Cu<sub>4</sub>CsSe<sub>3</sub> in P4/mmm | r2SCAN meta-GGA | shear modulus 16 GPa | Young's modulus 44 GPa
Ta<sub>3</sub>LiO<sub>8</sub> in P2<sub>1</sub>/c | G0W0 from r²SCAN | calculated band gap by G0W0 5.64 eV
FeHf<sub>3</sub> in Immm | r2SCAN meta-GGA | states at the Fermi level 0.66 per eV per atom
In<sub>3</sub>MgY<sub>3</sub>Te<sub>8</sub> in R-3m | r²SCAN+rVV10 | field gradient Vzz (In) 2.22 ×10²¹ V/m² | field gradient's asymmetry (In) 0.45 | quadrupole coupling size (In) 41.3 MHz | highest NQR line (In) 6.78 MHz
Cs2Cu2IrO6 in R-3m | r²SCAN+U | net moment 0.00 μB/atom
Ga<sub>2</sub>Te<sub>3</sub> in C2/m | r²SCAN+rVV10 | mean Bader basin volume (Ga) 17.6 Å³ | mean Bader basin volume (Te) 40.8 Å³
ScIn3Se6 in R3m | r²SCAN+rVV10 | energy of formation -0.97 eV/atom
corundum (Al<sub>2</sub>O<sub>3</sub>), complex formed by fluorine incorporated on the oxygen sublattice and magnesium incorporated on the aluminum sublattice | r2SCAN meta-GGA | metastable transition level above valence band (-1/-2) 6.71 eV
Zn<sub>3</sub>CoZr in P2<sub>1</sub>/m | r2SCAN meta-GGA | volume 15.2 Å³/atom
tetragonal YNbO4 in I41/a, at 3 GPa | DFT (PBEsol) | calculated band gap 3.82 eV; vs expt.: YNbO4 (C2/c) at ambient pressure: band gap = 4.4 eV (transmittance)
VLi<sub>2</sub>OF<sub>4</sub> in Cc | r²SCAN+U | other spins edge below the valence band top 2.27 eV | other spins edge above the conduction band bottom 0.80 eV
Li3Ga(BO3)2 in P-1, (011) surface, ending in Li over LiO2 | r2SCAN meta-GGA | tensile surface stress averaged over directions 0.0 N/m
SrCaAu2Al2 in P-3m1 | r2SCAN meta-GGA | unscreened plasma energy of free electrons 4.98 eV | least unscreened plasma energy over polarisations 2.99 eV | lowest plasmon 3.45 eV | width of clear window above plasmon 0.00 eV | plasmonic quality −ε1/ε2 at 633 nm 1.1 | sunlight absorbed by an opaque piece 33 %
antiperovskite TlY<sub>3</sub>C | r2SCAN meta-GGA | net moment 0.00 μB/atom
NbCoSn in F-43m | r2SCAN meta-GGA (remark: signs depend on the cell's orientation) | ions' part of the Pockels coefficient (r41) -0.99 pm/V
Bi<sub>2</sub>CoLa<sub>6</sub> in Amm2 | r²SCAN+rVV10 | field gradient Vzz (Co) 1.08 ×10²¹ V/m² | field gradient's asymmetry (Co) 0.73 | quadrupole coupling size (Co) 11.0 MHz | highest NQR line (Co) 2.23 MHz | field gradient Vzz (Bi) -5.52 ×10²¹ V/m² | field gradient's asymmetry (Bi) 0.86
SnCdSr in P6<sub>3</sub>mc | r²SCAN+rVV10+SOC | energy of formation -0.65 eV/atom
VZrHfTe<sub>6</sub> in Cm | HSE06 hybrid DFT | calculated band gap 0.00 eV
Ba<sub>6</sub>Sb<sub>2</sub>PI<sub>3</sub> in C2/m | r²SCAN+rVV10 | electrons per atom (filled shells, P 3p) 5.0 | band centre from the valence band top (filled shells, P 3p) -0.63 eV | electrons per atom (filled shells, I 5p) 5.7 | band centre from the valence band top (filled shells, I 5p) -3.70 eV
PtCu3Zn4 in Pmma | r2SCAN meta-GGA | interband ε2 (0.5 eV) 119 | interband ε2 (0.75 eV) 46 | interband ε2 (1 eV) 25 | interband ε2 (1.25 eV) 15 | interband ε2 (1.5 eV) 11 | interband ε2 (2 eV) 7.5
Sc<sub>2</sub>Se<sub>3</sub> in R-3 | r2SCAN meta-GGA | electrons per atom (filled shells, Sc 3d) 1.6 | electrons per atom (filled shells, Se 4p) 4.7 | band centre from the valence band top (filled shells, Se 4p) -2.30 eV
SnAg<sub>3</sub> in Cmcm | r2SCAN meta-GGA | elastic constant (C11) 122 GPa | elastic constant (C12) 71.4 GPa | elastic constant (C13) 73.5 GPa | elastic constant (C22) 119 GPa | elastic constant (C23) 71.6 GPa | elastic constant (C33) 129 GPa
La<sub>2</sub>SbO<sub>5</sub>F in P2<sub>1</sub>/c | r2SCAN meta-GGA | electrons per atom (filled shells, La 5d) 1.1 | band centre from the valence band top (filled shells, La 5d) -2.50 eV | electrons per atom (filled shells, La 4f) 0.2 | band centre from the valence band top (filled shells, La 4f) -1.64 eV | electrons per atom (filled shells, Sb 5s) 0.7 | band centre from the valence band top (filled shells, Sb 5s) -7.24 eV
YRuCuSi2 in I-4m2 | r2SCAN meta-GGA | field gradient Vzz (Cu) 1.84 ×10²¹ V/m² | field gradient's asymmetry (Cu) 0.00 | quadrupole coupling size (Cu) 9.79 MHz | highest NQR line (Cu) 4.89 MHz | field gradient Vzz (Si) -2.29 ×10²¹ V/m² | field gradient's asymmetry (Si) 0.04